Simulation summary

When monoclinic Al<sub>2</sub>Si<sub>2</sub>O<sub>7</sub> (C2/c) is calculated with r²SCAN+rVV10, the heat of formation is -3.19 eV per atom. In the lab, Al2Si2O7 (metakaolinite) shows a formation enthalpy of -3341 kJ/mol (298 K).
When orthorhombic LuFeO<sub>3</sub> is calculated with rev-vdW-DF2, the spin magnetic moment of Fe is 3.48 Bohr magnetons. As measured, LuFeO3 (P63cm) has an ordered moment of 2.84 μB (for Fe, at 6 K, by neutron diffraction, on a bulk sol-gel sample).
When HfZr6In5 (P2/m) is calculated with r2SCAN, the 450 nm reflectance is 48 %, the 550 nm reflectance is 50 %, the 633 nm reflectance is 53 % and the 650 nm reflectance is 53 %.
We ran HSE06 on YZnGa (P63mc) and found that its heat of formation is -0.68 eV per atom.
When trigonal SrCu<sub>2</sub>F<sub>6</sub> (P-31m) is calculated with r2SCAN, the maximum spin magnetic moment on a single atom is 0.784 Bohr magnetons.
We ran r2SCAN on BaB4Se7 (Pmn21) and found that its bulk modulus K is 56 GPa.
We ran HSE06 on tetragonal Cs<sub>4</sub>RbLiO<sub>2</sub>Se (P4/mmm) and found that its calculated minimum vertical band gap is 1.917 eV.
We ran PBE0 on a Mg-for-Hf substitution complexed with an Al-for-Hf substitution in orthorhombic HfO<sub>2</sub> (Pca2<sub>1</sub>) and found that its pairing energy (isolated defects minus complex) for (Al<sub>Hf</sub>–Mg<sub>Hf</sub>) (q = -3) formed from Al<sub>Hf</sub> (q = -1) + Mg<sub>Hf</sub> (q = -2) is -0.11 eV.